r²SCAN + SOC run on BaSrGe (Pnma) (remark: The undoped crystal's own electrons and holes change the coefficient by 10 μV/K or more up to 10¹⁸ per cm³ at 300 K, up to 10¹⁹ at 600 K and up to 10²⁰ at 900 K, and the second set's often at heavier doping and lower temperature too. Those values, of which some even have their sign reversed, hang on the gap, and on giving electrons and holes the same relaxation time. r2SCAN usually makes a gap too narrow. HSE06 gives these bands a gap of 0.36 eV) finished: thermopower of the undoped material at 300 K assuming DOS-proportional scattering = -230 uV/K, thermopower of the undoped material at 600 K assuming DOS-proportional scattering = -131 uV/K, thermopower of the undoped material at 900 K assuming DOS-proportional scattering = -100 uV/K
r²SCAN+rVV10 run on PtBi2 (P31m) finished: atomic volume = 26.0 Å³/atom; vs observed: PtBi2 (Pa-3): volume 25.08 Å³/atom (diffraction)
r2SCAN meta-GGA run on Li2O2 (P-6m2) finished: max. thickness-shear k² = 13.0 %, thin-film piezo coefficient e31f (max.) = 1.02 C m⁻², highest piezoelectric harvester figure of merit = 15.0 GPa
r²SCAN+rVV10 run on monoclinic C8H6N2S3 (No. 14) finished: NN H–N separation = 1.01 Å, NN C–H separation = 1.08 Å, NN C–N separation = 1.34 Å, minimum C–C interatomic distance = 1.36 Å, NN C–S separation = 1.66 Å
mTASK run on monoclinic Tl3CuNb2Se12 (No. 14), using the r2SCAN-rVV10 relaxed structure finished: calculated energy band gap = 1.59 eV
r2SCAN meta-GGA run on cubic HfB12 (hafnium dodecaboride) (No. 225) finished: Hf RMS displacement per axis at 0 K = 0.034 Å, B RMS displacement per axis at 0 K = 0.053 Å
r2SCAN meta-GGA run on tetragonal YLF finished: lattice constant c = 10.735 Å; vs observed: a = 5.164, c = 10.741 Å (diffraction)
r2SCAN meta-GGA run on tetragonal CdIn2GeN4 (No. 121) finished: bulk modulus B0 = 151 GPa